First-principles data

the interface between TiO2 and ML MoTe2 was studied in r2SCAN with hybrid band edges (remark: a learned potential made the glass; this method failed its lab check), where its hole tunneling barrier equals 3.503 eV.
AlP0.0625Sb0.9375/InAs on GaSb(001) was studied in HSE06 + SOC, where its conduction band offset ΔEc (positive if lower in the first layer) equals -1.38 eV, its valence band offset ΔEv (positive if lower in the second layer) equals 0.158 eV, its calculated energy gap of the first layer equals 1.49 eV and its calculated energy gap of the second layer equals 0.263 eV.
rhombohedral AgZnF3 (No. 148) was studied in r2SCAN, where its electric field gradient Vzz at F equals -5.44 ×10²¹ V/m² and its EFG asymmetry (F) equals 0.39.
Within r2SCAN+rVV10 with HSE06 band edges, a Mo_i center in trigonal hafnium molybdate (No. 163) (at the allowed chemical potentials that minimize its formation energy) is found to have a formation energy at the VBM for charge state +6 of -10.27 eV, a formation energy at the VBM for charge state +5 of -9.36 eV, a formation energy at the VBM for charge state +4 of -7.88 eV, a formation energy at the VBM for charge state +3 of -5.88 eV and a formation energy at the VBM for charge state +2 of -2.12 eV.
A Si_P center in monoclinic iridium diphosphide (No. 14) (4e site (0.34, 0.62, 0.13)) was studied in HSE06, where its (-1/0) acceptor level above the valence band equals 0.02 eV and its (-1/0) acceptor level below the conduction band equals 1.15 eV.
Within DD-RSH-CAM, a Ta_Mg center in cubic MgZn7Se8 (No. 216) is found to have a zero-phonon line for electron capture in charge state +2 of 2.10 eV, a relaxation energy E_rel (electron capture, initial charge +2) of 0.30 eV, an avg. phonon energy (e⁻ capture at q = +2) of 29 meV, a lower limit of the Huang-Rhys parameter for electron capture at q = +2 of 10.3, a classical nonradiative multiphonon (NMP) barrier for electron capture in charge state +2 of 2.75 eV and an emission peak energy for radiative electron capture in charge state +2 of 1.80 eV.
Within r2SCAN, tetragonal Hf9InAl2 (No. 123) is found to have an enthalpy of formation of -0.2 eV/atom.
Within r2SCAN + SOC, electrons in monoclinic Au3P11 (No. 8) (remark: The undoped crystal's own electrons and holes change the coefficient by 10 μV/K or more up to 10¹⁸ per cm³ at 600 K and up to 10¹⁹ at 900 K, and the second set's often at heavier doping and lower temperature too. Those values hang on the gap, and on giving electrons and holes the same relaxation time. r2SCAN usually makes a gap too narrow. HSE06 gives these bands a gap of 1.06 eV) is found to have a maximum power factor per unit relaxation time (PF/τ) at 300 K of 14 ×10¹⁰ W/(m K² s), a maximum power factor per unit relaxation time (PF/τ) at 600 K of 31 ×10¹⁰ W/(m K² s) and a maximum power factor per unit relaxation time (PF/τ) at 900 K of 41 ×10¹⁰ W/(m K² s).
Within r2SCAN + SOC, electrons in orthorhombic LaSb3O9 (No. 63) is found to have a maximum power factor per unit relaxation time (PF/τ) at 300 K of 2.5 ×10¹⁰ W/(m K² s), a maximum power factor per unit relaxation time (PF/τ) at 600 K of 7.2 ×10¹⁰ W/(m K² s) and a maximum power factor per unit relaxation time (PF/τ) at 900 K of 13 ×10¹⁰ W/(m K² s).
rhombohedral GaCrTi3Se8 (No. 160) was studied in HSE06, where its calculated bandgap equals 1.0 eV.
C13H14Cl2N2Zn (P21/m) was studied in r2SCAN+rVV10, where its average Bader volume of N equals 13.4 Å^3, its average Bader volume of H equals 6.6 Å^3, its average Bader volume of Zn equals 11.9 Å^3, its average Bader volume of C equals 9.9 Å^3 and its average Bader volume of Cl equals 33.7 Å^3.
Within r2SCAN, tetragonal La3YCu4 (No. 123) is found to have an ε″ (interband, 0.5 eV) of 41, an ε″ (interband, 0.75 eV) of 31, an ε″ (interband, 1 eV) of 24, an ε″ (interband, 1.25 eV) of 19, an ε″ (interband, 1.5 eV) of 14 and an ε″ (interband, 2 eV) of 12.
orthorhombic La6Co2Ag (No. 71) was studied in r2SCAN, where its volume per atom equals 28 A^3/atom.
Within GW (G0W0@PBEsol), tetragonal Rb3NbO4 (No. 121) (biaxially strained by +1.5% in the (100) plane) is found to have a calculated bandgap of 5.0 eV.
Within r2SCAN, Br substituting for Cl in Ac2NOCl (P3m1) (1 in 9) is found to have an energy of substitution of 0.5 eV.
TaGe2 (I4/mcm) was studied in vdW-DF3-opt2, where its volume per atom equals 18 A^3/atom. Experimentally, TaGe2 (P6222) has a volume of 15.79 Å³/atom (diffraction).
Within HSE06, Na on Sr's site in tetragonal SrTiO3 (I4/mcm) (remark: sensitive to the host's soft mode; the perfect host can distort, which the reference lacks; shallow levels aren't counted) is found to have a charge state with the lowest formation energy at every EF in the gap of -1 e.
Within r2SCAN+D3(BJ), alpha-antimony(III) telluride (+1.6% [1-100] uniaxial strain) is found to have a lattice parameter a of 4.328 Å, a c of 30.73 Å, a density ρ of 6.322 g/cm^3, an average distance from each atom to its closest neighbor of 3.033 Å, a shortest Te–neighbor distance in the first coordination shell of 2.999 Å and a maximum distance from Te to its first-shell neighbors of 3.171 Å. When unstrained Sb2Te3 (R-3m) is measured, a = 4.265, c = 30.444 Å (powder X-ray diffraction) and the density is 6.5 g/cm³ (300 K).
Within r2SCAN, Lu3Th (P63/mmc) is found to have a highest magnetic moment on any atom of 0.21 μ_B, a Js of 0.09 T, an abs((N_↑ − N_↓)/(N_↑ + N_↓)) at EF of 8 % and an energy gain of the FM state over the most stable alternative spin configuration of 4 meV per magnetic atom.
rhombohedral RbSmS2 (No. 166) was studied in r2SCAN+rVV10, where its B/G ratio equals 1.63, its longitudinal sound velocity equals 4.39 km s⁻¹, its transverse acoustic velocity equals 2.55 km s⁻¹, its average elastic wave velocity vm equals 2.83 km s⁻¹, its θD equals 277 K and its minimum lattice thermal conductivity equals 0.57 W/m·K.
orthorhombic Rb2P3 (No. 70) was studied in r2SCAN+rVV10 shifted to the HSE06 gap, where its index of refraction for a-polarized light (589 nm) equals 4.01, its refractive index nb at 589 nm equals 4.47 and its nc(589 nm) equals 2.23.
A Vac_V^0 center in B19 VPt (vanadium chemical potential at its upper limit) was studied in r2SCAN, where its formation energy before geometry optimization equals 2.77 eV and its change in total magnetic moment equals 1.7 μ_B.
Within r2SCAN, the (0001) surface of ScAuAl (P-62c) (ending in Au over 3 Al) is found to have a work function Φ of 4.3 eV.
Within r2SCAN, orthorhombic TiNbSi (No. 62) is found to have a C11 of 246 GPa, a C12 of 135 GPa, a C13 of 83.9 GPa, a C22 of 227 GPa, a C23 of 109 GPa and a C33 of 327 GPa.
orthorhombic La4Ga6O15 (310) (No. 46) was studied in r2SCAN, where its γ_surf equals 1.3 J m-2.
tetragonal BiScO4 (No. 109) was studied in r2SCAN, where its density ρ equals 6.79 g/cm^3, its E_compound − E_competing phases equals 40 meV per atom and its cohesive energy per atom equals 5.06 eV/atom.
Within r2SCAN+U+rVV10, TlGeVBr6 (P312) is found to have an E_hull of 74 meV per atom, a density ρ of 4.63 g/cm^3 and a ΔHf (incl. SOC) of -0.810 eV/atom.
Within r2SCAN+rVV10, Ba3MnUS6 (R-3c) is found to have an electron density-of-states effective mass of 11 m₀, an effective density of states in the conduction band at 300 K of 9.6e+20 cm⁻³, a gap to the next-higher conduction band in the same spin channel of 0.00 eV, a hole effective mass of 1.2 m₀, a hole DOS mass mdh of 2.6 m₀ and a 300 K effective density of valence-band states NV of 1e+20 cm⁻³.
Within HSE06 + SOC, holes in monoclinic Bi4TeS5 (No. 12) is found to have an absolute Seebeck coefficient S(T = 900 K) at doping level N = 1e+18 cm⁻³ of -145 μV K⁻¹, an absolute Seebeck coefficient S(T = 900 K) at doping level N = 1e+19 cm⁻³ of -52 μV K⁻¹, an absolute Seebeck coefficient S(T = 900 K) at doping level N = 1e+20 cm⁻³ of 244 μV K⁻¹ and an absolute Seebeck coefficient S(T = 900 K) at doping level N = 1e+21 cm⁻³ of 114 μV K⁻¹.
Within r2SCAN, rhombohedral YCu3S3 (No. 148) is found to have an Y-projected ⟨ωph⟩ of 146 cm⁻¹, a Cu-projected ⟨ωph⟩ of 104 cm⁻¹ and a S-projected ⟨ωph⟩ of 257 cm⁻¹.
Within r2SCAN+rVV10, Pm-3m LaAlO3(110) on P63/mmc LaSeF(10-10) is found to have a work of separation of 1.05 J m-2, a closest atomic contact across the interface of 1.84 Å and an interfacial dipole of 0.13 eV.
Within r2SCAN, InRuO4 (P21/c) (at 600 K) is found to have a lattice thermal conductivity along the a axis within a single 100 nm grain of 4.0 W/m·K, a κL along b in a single 100 nm grain of 3.8 W/m·K and a κL along c in a single 100 nm grain of 4.2 W/m·K.